{"compound": "claudetite II (diarsenic trioxide)", "system": "(001) facet, top layer AsO, then AsO and O, from the bulk band edges", "method": "HSE06 hybrid DFT", "surface electron affinity [eV]": 2.06}
{"compound": "Ca2MgAsP", "space_group": "No. 36", "system": "holes", "method": "HSE06 with spin–orbit coupling", "highest power factor over relaxation time (with a coefficient of at least 100 microvolt per K, 300 K) [×10¹⁰ W/(m K² s)]": 7.4}
{"compound": "TlNiInBr6", "space_group": "No. 149", "method": "r2SCAN+U+rVV10", "distance to the next valence band of its spin [eV]": 0.13}
{"compound": "chalcopyrite BeGeAs2", "method": "r2SCAN meta-GGA", "refractive indices for light polarised (across c)": 3.348, "refractive indices for light polarised (along c)": 3.327}
{"compound": "LuCoC2", "space_group": "Amm2", "method": "r2SCAN meta-GGA", "states at the Fermi level per eV per atom of its element (Lu 5d)": 0.25, "states at the Fermi level per eV per atom of its element (Lu 4f)": 0.005, "states at the Fermi level per eV per atom of its element (Co 3d)": 0.88, "states at the Fermi level per eV per atom of its element (C 2p)": 0.14}
{"compound": "NdHg2", "space_group": "P6/mmm", "method": "r2SCAN meta-GGA", "net moment without 4f moments [μB per formula unit]": 0.00}
{"compound": "F-43m GaAs(100) on I4/mmm Ba3In2O6(001)", "method": "r2SCAN+rVV10", "work of separation [J/m²]": 1.00, "shortest distance across [Å]": 1.90, "interface dipole [eV]": 2.15}
{"compound": "La10Sn4O3", "space_group": "No. 139", "method": "r2SCAN meta-GGA", "bulk modulus [GPa]": 68}
{"compound": "Mg3Ir2Si", "space_group": "No. 227", "method": "r2SCAN meta-GGA", "field gradient Vzz (Mg) [×10²¹ V/m²]": -3.01, "field gradient's asymmetry (Mg)": 0.35, "quadrupole coupling size (Mg) [MHz]": 14.5, "highest NQR line (Mg) [MHz]": 4.25, "field gradient Vzz (Si) [×10²¹ V/m²]": -2.15, "field gradient's asymmetry (Si)": 0.00}
{"compound": "CaAgAu", "space_group": "No. 62", "method": "r2SCAN meta-GGA", "volume [Å³ per atom]": 22.4}
{"compound": "Zr3ZnN", "space_group": "No. 63", "system": "(010) facet", "method": "r2SCAN meta-GGA", "work function [eV]": 3.91}
{"compound": "ZrRu2SiGe", "space_group": "No. 59", "system": "2 + 2 superlattice", "method": "HSE06 hybrid DFT", "remark": "doubtful: the k-mesh, or the interpolation on it, may be too coarse", "density of states within about 0.4 eV of the Fermi level [states/eV per atom]": 0.287}
{"compound": "ordered W0.5Mo0.5Te2", "space_group": "No. 38", "method": "r2SCAN meta-GGA", "remark": "doubtful", "hole mass (harmonic mean over directions) [m_e]": 1.452}
{"compound": "Y2CoIr4Si3", "space_group": "No. 115", "method": "r2SCAN meta-GGA", "mean Bader charge (Y) [e]": 1.83, "mean Bader charge (Co) [e]": 0.29, "mean Bader charge (Ir) [e]": -1.82, "mean Bader charge (Si) [e]": 1.11}
{"compound": "PdRh3", "space_group": "P4/mmm", "method": "DFT (PBEsol)", "volume [Å³ per atom]": 13.8}
{"compound": "ordered Sr0.5Ca0.5GeO3", "space_group": "No. 15", "method": "HSE06 hybrid DFT", "theoretical band gap [eV]": 4.72}
{"compound": "TiCoIrAl", "space_group": "No. 93", "method": "r2SCAN meta-GGA", "energy of formation [eV per atom]": -0.83}
{"compound": "Hf2In5", "system": "(100)-oriented slab, about 10 Å thick, with Tl for the outermost In", "method": "rev-vdW-DF2", "work function [eV]": 4.01}
{"compound": "ordered In0.5Ga0.5Sb0.5P0.5", "space_group": "No. 129", "system": "on the lattice of InGaSbAs", "method": "GAM", "remark": "doubtful", "density of states within about 0.2 eV of the Fermi level [states/eV per atom]": 0.462}
{"compound": "SrZnIn", "space_group": "No. 12", "method": "r2SCAN meta-GGA", "plasma frequency [eV]": 3.67, "rms Fermi velocity [×10⁵ m/s]": 5.16, "resistivity times mean free path [×10⁻¹⁶ Ω m²]": 21.0, "lowest plasma frequency [eV]": 3.04, "highest plasma frequency [eV]": 4.20, "resistivity times mean free path along best axis [×10⁻¹⁶ Ω m²]": 16.9}
{"compound": "Sr-åkermanite (Sr2MgSi2O7)", "space_group": "P-421m", "method": "r2SCAN meta-GGA", "remark": "without LO-TO splitting", "top optical phonon [cm⁻¹]": 1008, "experiment": "highest zone-centre phonon = 1006 cm⁻¹ (powder, FT-IR absorption in KBr discs)"}
{"compound": "Ca3Pd2Zn2P4", "space_group": "No. 164", "method": "r2SCAN meta-GGA", "interband ε2 (3 eV)": 9.4, "interband ε2 (5 eV)": 8.0}
{"compound": "Mg6Ni16As7", "space_group": "No. 225", "method": "r2SCAN meta-GGA", "mean Bader charge (Mg) [e]": 1.59, "mean Bader charge (Ni) [e]": -0.33, "mean Bader charge (As) [e]": -0.60}
{"compound": "Ti(SO4)2", "space_group": "R3", "method": "r2SCAN shifted to the HSE06 gap", "refractive index at long wavelengths": 1.83, "electronic permittivity": 3.33, "refractive index at 589 nm": 1.89, "birefringence at long wavelengths": 0.004, "birefringence at 589 nm": 0.003, "Abbe number": 16}